Computed values

When the zirconium titanium carbide ZrTi2C3 (space group P-3m1) is calculated with DFT (PBEsol), the density of states within about 0.2 eV of the Fermi level is 0.152 states/eV per atom, the Drude plasma energy (mean over directions) is 3.482 eV, the Drude plasma energy (in the basal plane) is 3.386 eV, the Drude plasma energy (along c) is 3.667 eV, the resistivity times mean free path, ρλ (mean over directions) is 25.21 10⁻¹⁶ Ω m² and the resistivity times mean free path, ρλ (in the basal plane) is 27.07 10⁻¹⁶ Ω m².

We ran DFT (PBEsol) on ruthenium dioxide (space group P42/mnm) (uniaxially strained by -0.5% along [110]) and found that its density of states within about 0.2 eV of the Fermi level is 0.557 states/eV per atom, its Drude plasma energy (mean over directions) is 3.661 eV, its resistivity times mean free path, ρλ (mean over directions) is 11.65 10⁻¹⁶ Ω m², its energy relative to the unstrained cell is 0.368 meV/atom and its uniaxial stress, positive in tension is -2.281 GPa. As measured, unstrained RuO2 (P42/mnm) has a plasma energy of 5.22 eV (Drude term of Drude-Lorentz fit, bulk).

When CSi7 (space group P-4m2) is calculated with SCAN, the density of states within about 0.2 eV of the Fermi level is 0.029 states/eV per atom.

We ran DFT (PBE) on the hafnium titanium silicide HfTiSi (space group R3m) and found that its density of states within about 0.2 eV of the Fermi level is 0.433 states/eV per atom and its mean Fermi velocity is 2.485 10⁵ m/s.

We ran PBEsol+SOC on the zirconium tantalum silicide ZrTaSi2 (space group R-3m) and found that its density of states within about 0.2 eV of the Fermi level is 0.591 states/eV per atom and its mean Fermi velocity is 4.202 10⁵ m/s.

When tetra-auricupride (AuCu) is calculated with DFT (PBE), the density of states within about 0.2 eV of the Fermi level is 0.297 states/eV per atom and the mean Fermi velocity is 9.287 10⁵ m/s.

We ran r2SCAN meta-GGA on LiOsO3 (space group R3c) (on the lattice of LiNbO3) and found that its density of states within about 0.2 eV of the Fermi level is 0.632 states/eV per atom.

We ran r2SCAN meta-GGA on fcc Ir (space group Fm-3m) and found that its density of states within about 0.2 eV of the Fermi level is 0.877 states/eV per atom, its mean Fermi velocity is 8.174 10⁵ m/s, its Drude plasma energy (mean over directions) is 10.82 eV and its resistivity times mean free path, ρλ (mean over directions) is 3.714 10⁻¹⁶ Ω m². When Ir (Fm-3m) is measured, the product of resistivity and mean free path is 3.8 10⁻¹⁶ Ω m² (film, 295 K, by Fuchs' model, Fuchs-Sondheimer fit of resistivity against thickness).

We ran AM05 on B2 CoGa (space group Pm-3m) and found that its density of states within about 0.2 eV of the Fermi level is 0.593 states/eV per atom, its mean Fermi velocity is 2.800 10⁵ m/s, its Drude plasma energy (mean over directions) is 4.288 eV and its resistivity times mean free path, ρλ (mean over directions) is 13.51 10⁻¹⁶ Ω m².

We ran r2SCAN meta-GGA on lanthanum monoselenide (space group Fm-3m) (lattice parameters set to LaSb values) and found that its density of states within about 0.2 eV of the Fermi level is 0.855 states/eV per atom, its mean Fermi velocity is 5.050 10⁵ m/s, its shear modulus (Hill average) is 19.41 GPa, its Young's modulus (Hill average) is 45.26 GPa, its elastic constant C11 is 52.79 GPa and its elastic constant C12 is 7.46 GPa.

We ran r2SCAN meta-GGA on blue gold (AuIn2) ([001] axis strained by +1%, remaining dimensions unchanged) and found that its density of states within about 0.2 eV of the Fermi level is 0.333 states/eV per atom, its mean Fermi velocity is 12.07 10⁵ m/s, its energy relative to the unstrained cell is 0.438 meV/atom and its uniaxial stress, positive in tension is 0.754 GPa.

When hcp La (space group P63/mmc) (-1.5% biaxial strain in the (10-10) plane) is calculated with revTPSS, the density of states within about 0.2 eV of the Fermi level is 1.802 states/eV per atom.

When the hafnium tantalum nitride HfTaN2 (space group P-6m2) is calculated with DFT (PBEsol), the density of states within about 0.2 eV of the Fermi level is 0.320 states/eV per atom, the mean Fermi velocity is 4.974 10⁵ m/s, the Drude plasma energy (mean over directions) is 4.539 eV, the Drude plasma energy (in the basal plane) is 3.694 eV, the Drude plasma energy (along c) is 5.874 eV and the resistivity times mean free path, ρλ (mean over directions) is 12.97 10⁻¹⁶ Ω m².

When tr3-calcium disilicide (uniaxially strained by +2.4% along [1-100]) is calculated with r2SCAN meta-GGA, the density of states within about 0.2 eV of the Fermi level is 0.190 states/eV per atom, the mean Fermi velocity is 4.185 10⁵ m/s, the Drude plasma energy (mean over directions) is 2.189 eV, the resistivity times mean free path, ρλ (mean over directions) is 49.33 10⁻¹⁶ Ω m², the energy relative to the unstrained cell is 4.750 meV/atom and the uniaxial stress, positive in tension is 2.913 GPa.

We ran revPBE on niobium nitride (space group P63mc) and found that its density of states within about 0.2 eV of the Fermi level is 0.298 states/eV per atom and its mean Fermi velocity is 3.245 10⁵ m/s.

We ran DFT (PBEsol) on cubic Laves phase LaPt2 and found that its density of states within about 0.2 eV of the Fermi level is 0.370 states/eV per atom, its Drude plasma energy (mean over directions) is 2.987 eV and its resistivity times mean free path, ρλ (mean over directions) is 25.27 10⁻¹⁶ Ω m².

When CNNb2Zr2 (space group P4mm) is calculated with DFT (PBE), the density of states within about 0.2 eV of the Fermi level is 0.664 states/eV per atom.

We ran r2SCAN meta-GGA on B2 AgMg and found that its density of states within about 0.2 eV of the Fermi level is 0.266 states/eV per atom, its mean Fermi velocity is 13.76 10⁵ m/s, its Drude plasma energy (mean over directions) is 8.632 eV and its resistivity times mean free path, ρλ (mean over directions) is 9.202 10⁻¹⁶ Ω m².

We ran DFT (PBEsol) on beryllium (space group P63/mmc) ([0001] axis strained by +2.4%, remaining dimensions unchanged) and found that its density of states within about 0.2 eV of the Fermi level is 0.057 states/eV per atom, its Drude plasma energy (mean over directions) is 5.289 eV, its Drude plasma energy (in the basal plane) is 5.680 eV, its Drude plasma energy (along c) is 4.404 eV, its resistivity times mean free path, ρλ (mean over directions) is 22.05 10⁻¹⁶ Ω m² and its resistivity times mean free path, ρλ (in the basal plane) is 19.59 10⁻¹⁶ Ω m².

When Heusler LiNi2Sn is calculated with r2SCAN meta-GGA, the density of states within about 0.2 eV of the Fermi level is 0.601 states/eV per atom, the mean Fermi velocity is 5.415 10⁵ m/s, the shear modulus (Hill average) is 28.64 GPa, the Young's modulus (Hill average) is 79.78 GPa, the elastic constant C11 is 128.8 GPa and the elastic constant C12 is 122.1 GPa.

When the rhenium iron arsenide ReFeAs (space group P-62m) (P = 5 GPa) is calculated with DFT (PBE), the density of states within about 0.2 eV of the Fermi level is 0.686 states/eV per atom, the spin polarisation near the Fermi level is 25.42 % and the largest spin moment on one atom is 0.342 μB.

When the (11-20) surface of CGePbSn (space group P3m1) (6.1-Å-thick slab) is calculated with DFT-LDA, the density of states within about 0.2 eV of the Fermi level is 0.529 states/eV per atom.

When hcp Mg (space group P63/mmc) (+3% biaxial strain in the (0001) plane, other dimensions held) is calculated with DFT (PBEsol), the density of states within about 0.2 eV of the Fermi level is 0.445 states/eV per atom, the mean Fermi velocity is 9.304 10⁵ m/s, the Drude plasma energy (mean over directions) is 7.699 eV, the Drude plasma energy (in the basal plane) is 7.606 eV, the Drude plasma energy (along c) is 7.881 eV and the resistivity times mean free path, ρλ (mean over directions) is 9.552 10⁻¹⁶ Ω m².

We ran r2SCAN meta-GGA on WRhCo2 intermetallic (space group P4/mmm) and found that its density of states within about 0.2 eV of the Fermi level is 0.450 states/eV per atom, its mean Fermi velocity is 3.391 10⁵ m/s, its spin polarisation near the Fermi level is -4.62 % and its largest spin moment on one atom is 0.729 μB.